HfCoCuSi2 (space group I-4m2) was studied in PBEsol, where its B0 equals 183 GPa.

RbEuS2O8 (space group C2/c, monoclinic) was studied in r2SCAN, where its B0 equals 34 GPa.

Within r2SCAN, Cr2AlC MAX phase (space group P63/mmc) is found to have a B0 of 167 GPa. In experiments on it, the bulk modulus is 138 GPa (polycrystal, ultrasonic speeds of sound).

Ir2Mg5La (space group Immm, orthorhombic) was studied in r2SCAN, where its B0 equals 68 GPa.

Na3GaP2O8 (space group P-1, triclinic) was studied in r2SCAN, where its B0 equals 53 GPa.

Within r2SCAN, GaZnLa4N (space group Cmcm, orthorhombic) is found to have a B0 of 57 GPa.

Within r²SCAN+rVV10, InS (space group P6_3/mmc, hexagonal) is found to have a B0 of 32 GPa.

Within r2SCAN, Mo3Co (space group Pm-3n) is found to have a B0 of 249 GPa.

Within PBEsol, Bi2PtZr6 (space group P-62m, hexagonal) is found to have a B0 of 119 GPa.

Y8GeSe3S4 (space group R-3m, rhombohedral) was studied in r2SCAN, where its B0 equals 87 GPa.

Within r2SCAN, CaLa2Au8 (space group C2/m) is found to have a B0 of 86 GPa.

C14H20N6NiS4 (space group P-1, triclinic) was studied in r²SCAN+rVV10, where its B0 equals 13 GPa.